{"compound": "nickel vanadium oxide NiVO4", "space_group": "P2/c, no. 13", "system": "-1.5% uniaxial strain along [010]", "method": "PBEsol+DMFT", "Sommerfeld constant [mJ/(mol K²)]": 31.038}
{"compound": "Nb2W intermetallic", "space_group": "I4/mmm, no. 139", "system": "(001)-oriented surface, 4.9 Å film", "method": "PBEsol+DMFT", "Sommerfeld constant [mJ/(mol K²)]": 10.662}
{"compound": "scandium niobium silicide ScNbSi", "space_group": "P4/nmm, no. 129", "method": "PBEsol+DMFT", "Sommerfeld constant [mJ/(mol K²)]": 10.011}
{"compound": "chromium germanide Cr3Ge", "space_group": "Fm-3m, no. 225", "system": "+1% biaxial strain in the (111) plane", "method": "PBEsol+DMFT", "Sommerfeld constant [mJ/(mol K²)]": 16.648}
{"compound": "TiMoCo4Ag2 intermetallic", "space_group": "P-4m2, no. 115", "method": "PBEsol+DMFT", "Sommerfeld constant [mJ/(mol K²)]": 9.480}
{"compound": "vanadium molybdenum selenide V2MoSe6", "space_group": "P-6m2, no. 187", "system": "+1% uniaxial strain along [11-20]", "method": "PBEsol+DMFT", "Sommerfeld constant [mJ/(mol K²)]": 30.879}
{"compound": "Co2Pt2Cu3", "space_group": "R3m", "method": "PBEsol+DMFT", "Sommerfeld constant [mJ/(mol K²)]": 117.32}
{"compound": "delta-Al3Ni2", "system": "+4.5% shear strain between [1-100] and [11-20]", "method": "PBEsol+DMFT", "Sommerfeld constant [mJ/(mol K²)]": 3.425}
{"compound": "MoRu intermetallic", "space_group": "P-6m2, no. 187", "method": "PBEsol+DMFT", "Sommerfeld constant [mJ/(mol K²)]": 4.816}
{"compound": "L12 Ni3Sn", "space_group": "Pm-3m, no. 221", "measured": "Ni3Sn (P63/mmc): Sommerfeld coefficient = 9 mJ/(mol K²) (from the heat capacity, on a polycrystal)", "method": "PBEsol+DMFT", "Sommerfeld constant [mJ/(mol K²)]": 9.168}
{"compound": "LiTiZnGa intermetallic", "space_group": "Pmmm, no. 47", "method": "PBEsol+DMFT", "Sommerfeld constant [mJ/(mol K²)]": 5.932}
{"compound": "zirconium tungsten cobalt silicide ZrWCoSi2", "space_group": "I-4m2, no. 119", "system": "+3% biaxial strain in the (110) plane", "method": "PBEsol+DMFT", "Sommerfeld constant [mJ/(mol K²)]": 28.070}
{"compound": "Ni3In2Sn3 intermetallic", "space_group": "R-3m, no. 166", "method": "PBEsol+DMFT", "Sommerfeld constant [mJ/(mol K²)]": 10.520}
{"compound": "Mo3Ru3Co2", "space_group": "Pmm2", "method": "PBEsol+DMFT", "Sommerfeld constant [mJ/(mol K²)]": 32.696}
{"compound": "Pt2NiGa intermetallic", "space_group": "P4/mmm, no. 123", "system": "+6.75% shear strain between [001] and [100]", "method": "PBEsol+DMFT", "Sommerfeld constant [mJ/(mol K²)]": 16.668}
{"compound": "molybdenum vanadium carbide Mo2V2C3", "space_group": "R3m, no. 160", "system": "at 8 GPa", "method": "PBEsol+DMFT", "Sommerfeld constant [mJ/(mol K²)]": 11.228}